First-principles data

Compound & Space group & System & Functional & Result & experiment \\
\hline
rhombohedral Be6NiZn (11-20) & R-3m & t_film = 7.3 Å & PBEsol+DMFT & electronic heat capacity coefficient γ 5.640 mJ/(mol K²) & - \\
tetragonal AlGaMnSe4 & I-4 & - & r2SCAN+rVV10 & isochoric heat capacity (50 K) 56.0 J/(mol K); isochoric heat capacity (100 K) 106.4 J/(mol K); isochoric heat capacity (200 K) 148.4 J/(mol K); isochoric heat capacity (298 K) 161.7 J/(mol K); isochoric heat capacity (600 K) 171.5 J/(mol K); isochoric heat capacity (1000 K) 173.6 J/(mol K) & - \\
tetragonal Ca2GaRh3Si4 & P-4m2 & - & r²SCAN & energy above hull 108 meV/atom; cohesive energy 4.97 eV/atom; states at Fermi level 0.51 per eV per atom; unenhanced Sommerfeld coefficient 11.9 mJ/(mol K²); density 5.60 g/cm³ & - \\
Ca2Pd3PtSi4 & P-4m2 & - & r²SCAN & energy above hull 53 meV/atom; cohesive energy 4.90 eV/atom; states at Fermi level 0.42 per eV per atom; unenhanced Sommerfeld coefficient 9.8 mJ/(mol K²); density 6.74 g/cm³; formation energy with spin-orbit coupling -0.813 eV/atom & - \\
B19 MoRh & - & - & PBEsol+DMFT & electronic heat capacity coefficient γ 4.058 mJ/(mol K²) & - \\
orthorhombic AlAu2Mg3 & Immm & - & r²SCAN & energy above hull 83 meV/atom; cohesive energy 3.03 eV/atom; states at Fermi level 0.29 per eV per atom; unenhanced Sommerfeld coefficient 4.14 mJ/(mol K²); density 7.15 g/cm³; formation energy with spin-orbit coupling -0.450 eV/atom & - \\
cubic Na3Sb & Fm-3m & - & r2SCAN+rVV10 & isochoric heat capacity (50 K) 44.0 J/(mol K); isochoric heat capacity (100 K) 76.0 J/(mol K); isochoric heat capacity (200 K) 92.4 J/(mol K); isochoric heat capacity (298 K) 96.4 J/(mol K); isochoric heat capacity (600 K) 98.8 J/(mol K); isochoric heat capacity (1000 K) 99.6 J/(mol K) & - \\
monoclinic B8Ir2Rh4Ti7 & Pm & - & r²SCAN & energy above hull 55 meV/atom; cohesive energy 6.57 eV/atom; states at Fermi level 0.38 per eV per atom; unenhanced Sommerfeld coefficient 18.7 mJ/(mol K²); density 8.65 g/cm³; formation energy with spin-orbit coupling -0.930 eV/atom & - \\
rhombohedral CaPd2Sn & R-3m & - & r²SCAN & energy above hull 41 meV/atom; cohesive energy 4.11 eV/atom; states at Fermi level 0.46 per eV per atom; unenhanced Sommerfeld coefficient 4.32 mJ/(mol K²); density 7.24 g/cm³; formation energy with spin-orbit coupling -0.721 eV/atom & - \\
Zr5Pt3 & P63/mcm & - & r²SCAN & energy above hull 16 meV/atom; cohesive energy 6.59 eV/atom; states at Fermi level 0.97 per eV per atom; unenhanced Sommerfeld coefficient 18.24 mJ/(mol K²); density 10.86 g/cm³; formation energy with spin-orbit coupling -0.915 eV/atom & Sommerfeld coefficient = 21.52 mJ/(mol K²) (from the heat capacity, on a polycrystal) \\
orthorhombic Al3CuMn2 & Cmmm & - & r²SCAN & energy above hull 9 meV/atom; cohesive energy 3.81 eV/atom; states at Fermi level 0.30 per eV per atom; unenhanced Sommerfeld coefficient 4.32 mJ/(mol K²); density 5.22 g/cm³ & - \\
orthorhombic BaIrSr3 & Pmn21 & - & r2SCAN+rVV10 & energy above hull 22 meV/atom; cohesive energy 3.27 eV/atom; states at Fermi level 0.65 per eV per atom; unenhanced Sommerfeld coefficient 7.65 mJ/(mol K²); density 4.36 g/cm³; formation energy with spin-orbit coupling -0.115 eV/atom & - \\
hexagonal Bi2VY6 & P-62m & - & r2SCAN+rVV10 & energy above hull 15 meV/atom; cohesive energy 4.52 eV/atom; states at Fermi level 0.53 per eV per atom; unenhanced Sommerfeld coefficient 11.34 mJ/(mol K²); density 6.36 g/cm³; formation energy with spin-orbit coupling -0.495 eV/atom & - \\
Ni5Al2In & Cmmm & - & PBEsol+DMFT & electronic heat capacity coefficient γ 13.608 mJ/(mol K²) & - \\
hexagonal CrN2 & P-6m2 & - & r²SCAN & isochoric heat capacity (50 K) 0.6 J/(mol K); isochoric heat capacity (100 K) 5.7 J/(mol K); isochoric heat capacity (200 K) 24.0 J/(mol K); isochoric heat capacity (298 K) 39.9 J/(mol K); isochoric heat capacity (600 K) 62.1 J/(mol K); isochoric heat capacity (1000 K) 69.6 J/(mol K) & - \\
cubic Bi12LaPt4 & Im-3 & - & r2SCAN+rVV10 & energy above hull 81 meV/atom; cohesive energy 3.76 eV/atom; states at Fermi level 0.58 per eV per atom; unenhanced Sommerfeld coefficient 23.1 mJ/(mol K²); density 11.66 g/cm³; formation energy with spin-orbit coupling -0.203 eV/atom & - \\
hexagonal InNSc2 & P63/mmc & - & first-order quasi-harmonic phonons in HSE06 (with r2SCAN's k-mesh correction) & mean linear thermal expansion at 300 K by HSE06 9.3 10⁻⁶/K; mean linear thermal expansion from 300 to 1000 K by HSE06 10.4 10⁻⁶/K; mean Grüneisen parameter at 300 K by HSE06 1.42; thermal pressure coefficient at 300 K by HSE06 3.01 MPa/K; Reuss bulk modulus at 300 K by HSE06 105.7 GPa; heat capacity at constant pressure at 300 K by HSE06 88.4 J/(mol K) & - \\
cubic AlNiP & F-43m & - & PBEsol+DMFT & electronic heat capacity coefficient γ 1.314 mJ/(mol K²) & - \\
tetragonal MoTi2 & I4/mmm & - & PBEsol+DMFT & electronic heat capacity coefficient γ 14.622 mJ/(mol K²) & - \\
orthorhombic LaPdSiZn2 & Imm2 & - & r²SCAN & energy above hull 38 meV/atom; cohesive energy 3.78 eV/atom; states at Fermi level 0.44 per eV per atom; unenhanced Sommerfeld coefficient 5.20 mJ/(mol K²); density 7.13 g/cm³ & - \\
BaPd2Si & R-3m & - & r²SCAN & energy above hull 42 meV/atom; cohesive energy 4.44 eV/atom; states at Fermi level 0.54 per eV per atom; unenhanced Sommerfeld coefficient 5.08 mJ/(mol K²); density 6.93 g/cm³ & - \\
tetragonal Cu4PtRh & P4/mmm & - & PBEsol+DMFT & electronic heat capacity coefficient γ 13.110 mJ/(mol K²) & - \\
Sc4TiN4 & I4/m & - & PBEsol+DMFT & electronic heat capacity coefficient γ 8.046 mJ/(mol K²) & - \\
triclinic Cu3F6Ni & P-1 & - & r2SCAN+U & energy above hull 183 meV/atom; states at Fermi level 0.23 per eV per atom; unenhanced Sommerfeld coefficient 5.4 mJ/(mol K²); density 4.44 g/cm³ & - \\
tetragonal S4SnZn2 & I-42m & - & r²SCAN & vibrational entropy (50 K) 24.5 J/(mol K); vibrational entropy (100 K) 70.7 J/(mol K); vibrational entropy (200 K) 152.6 J/(mol K); vibrational entropy (298 K) 212.8 J/(mol K); vibrational entropy (600 K) 328.3 J/(mol K); vibrational entropy (1000 K) 415.8 J/(mol K) & - \\
Co2AgAl & P-6m2 & - & PBEsol+DMFT & electronic heat capacity coefficient γ 21.404 mJ/(mol K²) & - \\
CrMnRhSi & F-43m & - & r²SCAN & energy above hull 62 meV/atom; cohesive energy 4.69 eV/atom; states at Fermi level 0.38 per eV per atom; unenhanced Sommerfeld coefficient 3.56 mJ/(mol K²); density 7.74 g/cm³ & - \\
Hf2Ni2Al & P4/mbm & - & r²SCAN & energy above hull 17 meV/atom; cohesive energy 5.71 eV/atom; states at Fermi level 0.58 per eV per atom; unenhanced Sommerfeld coefficient 6.80 mJ/(mol K²); density 10.54 g/cm³; formation energy with spin-orbit coupling -0.592 eV/atom & - \\
hexagonal AsCdHSr & P63mc & - & r²SCAN & vibrational entropy (50 K) 18.0 J/(mol K); vibrational entropy (100 K) 50.4 J/(mol K); vibrational entropy (200 K) 96.4 J/(mol K); vibrational entropy (298 K) 127.2 J/(mol K); vibrational entropy (600 K) 188.0 J/(mol K); vibrational entropy (1000 K) 236.4 J/(mol K) & - \\
monoclinic C3Ge3Nb4Ti2 & C2/c & - & r²SCAN & energy above hull 23 meV/atom; cohesive energy 6.49 eV/atom; states at Fermi level 0.49 per eV per atom; unenhanced Sommerfeld coefficient 13.7 mJ/(mol K²); density 7.14 g/cm³ & - \\
Ba2ZnBi5 & I4mm & - & r2SCAN+rVV10 & energy above hull 118 meV/atom; cohesive energy 2.86 eV/atom; states at Fermi level 0.43 per eV per atom; unenhanced Sommerfeld coefficient 8.08 mJ/(mol K²); density 8.42 g/cm³; formation energy with spin-orbit coupling -0.515 eV/atom & - \\
tetragonal Ge5La8Te & I-4 & - & r²SCAN & energy above hull 20 meV/atom; cohesive energy 4.86 eV/atom; states at Fermi level 0.78 per eV per atom; unenhanced Sommerfeld coefficient 25.8 mJ/(mol K²); density 6.33 g/cm³; formation energy with spin-orbit coupling -1.068 eV/atom & - \\